When Co6NiTi5(001) in Immm (17.8 Å thick) is calculated with r2SCAN, the specific surface energy is 2.39 J/m2.

We ran r2SCAN on Ge3Rh5(041) in Pbam and found that its adsorption energy of intact CH4 (r²SCAN) is -0.18 eV.

We ran r2SCAN on AuNNb2V in P4/mmm and found that its Bader partial charge averaged over Nb sites is 1.27 e, its Bader partial charge averaged over V sites is 1.07 e, its Bader partial charge averaged over Au sites is -1.73 e and its Bader partial charge averaged over N sites is -1.89 e.

When Cu(111) on a Bi2O3(010) substrate is calculated with r2SCAN+rVV10 with HSE06 band edges, the electron Schottky barrier is 1.28 eV.

When AlCuNi2 in I4/mmm (-1% isotropic strain within the (001) plane) is calculated with r2SCAN, the lowest zone-centre optic mode frequency (negative when imaginary) is 201.2 cm^-1.

When Na2TiSe3 in C2/m is calculated with r2SCAN, the Bader partial charge averaged over Na sites is 0.85 e, the Bader partial charge averaged over Ti sites is 1.79 e and the Bader partial charge averaged over Se sites is -1.16 e.

When CuRh5 in P4/mmm (under an applied pressure of 16 GPa) is calculated with r2SCAN, the lowest zone-centre optic mode frequency (negative when imaginary) is 103.3 cm^-1.

We ran r2SCAN on Al3BGaP5 in R3m (-1% isotropic strain within the (0001) plane) and found that its lattice parameter along the a axis is 3.712 angstrom, its lattice constant c is 46.45 angstrom, its theoretical density is 2.843 g/cm3, its mean distance to the closest neighbouring atom is 2.234 angstrom, its shortest P–X distance (X in the first shell) is 1.959 angstrom and its longest P bond length in the first coordination shell is 2.372 angstrom.

When F5VY in C2/c (temperature: 300 K) is calculated with r2SCAN+U, the frequency ω at which the normalized cumulative κ_L of 100 nm grains reaches 50% is 73 cm^-1 and the frequency ω at which the normalized cumulative κ_L of 100 nm grains reaches 90% is 234 cm^-1.

We ran r2SCAN on GaNi2Ti2 in Cmmm and found that its atomic volume is 13.8 Å^3/atom.

We ran r2SCAN on CrIr2Rh in Amm2 and found that its shortest Cr–Ir bond length is 2.65 angstrom and its shortest Cr–Rh bond length is 2.66 angstrom.

We ran r2SCAN on F8Pb2Sn in C2/m and found that its shortest Sn–F bond length is 1.95 angstrom and its shortest Pb–F bond length is 2.36 angstrom.

When the (100) surface of Mg3W2Al18 in Fd-3m (ending in Mg (out of MgAl4) over 4 Al) is calculated with r2SCAN, the workfunction is 4.20 eV.

When Fe12P7Sm2 in P-6 is calculated with r2SCAN, the net magnetisation without the 4f contribution is 0.00 μB per formula unit.

When interstitial H in CsKZrS3 in C2/c is calculated with HSE06, the (−/+) defect level above the top of the valence band is 2.08 eV and the (−/+) defect level below the bottom of the conduction band is 0.92 eV.

We ran LDA on ordered YSc0.5Al0.5N2 in C2/m (under uniaxial strain of +2% in the [010] direction) and found that its atomic volume is 11.9 Å^3/atom.

Experimentally, AlMn2V (Fm-3m) has an ordered moment of 1.5 μB (for Mn, give or take 0.3, by neutron diffraction) and an ordered moment of 0.9 μB (for V, by neutron diffraction). When AlMn2V in P4/mmm is calculated with r2SCAN, the local magnetic moment on Mn is 3.30 μ_B, the local magnetic moment on V is -1.98 μ_B and the local magnetic moment on Al is -0.12 μ_B.

We ran r2SCAN + SOC on AuScSnTe3 in P2_1/m (remark: The undoped crystal's own electrons and holes change the coefficient by 10 μV/K or more up to 10¹⁹ per cm³ at 600 K and up to 10²⁰ at 900 K, and the second set's often at heavier doping and lower temperature too. Those values hang on the gap, and on giving electrons and holes the same relaxation time. r2SCAN usually makes a gap too narrow. HSE06 gives these bands a gap of 0.54 eV) and found that its intrinsic electron or hole concentration at 300 K is 8.6e+16 per cm³, its intrinsic electron or hole concentration at 600 K is 5e+18 per cm³ and its intrinsic electron or hole concentration at 900 K is 2.8e+19 per cm³.

When Ir2PdSi2(100) in P4/mbm (14.0 Å thick) is calculated with r2SCAN+SOC, the workfunction is 5.06 eV.

We ran r2SCAN with independent particles and HSE06's gap, at long wavelengths on hexagonal GaO3Y in P6_3cm and found that its Δn(ω→0) in the IPA is 0.008 and its independent-particle refractive index in the long-wavelength limit is 1.91.

When Cd3Cs2F8 in C2/m is calculated with r2SCAN, the atomic volume is 21.0 Å^3/atom.

When C2Nb4Si in Cmcm is calculated with r2SCAN, the mean imaginary dielectric constant ε₂ due to interband transitions at wavelengths of 800 to 2500 nm is 48.

When BIrRh in P2_1/m is calculated with r2SCAN, the shear modulus is 102 GPa, the tensile modulus is 271 GPa, the Poisson's ratio (μ) is 0.33, the theoretical density is 14.4 g/cm3, the bulk modulus is 251 GPa and the elastic anisotropy (universal index) is 1.4.

When In3Sc4Zr in I4/mmm is calculated with r2SCAN, the lightness (L*) is 78, the a* coordinate in CIELAB color space is -2, the yellowness (b*) is 8 and the chroma (C*_ab) is 8.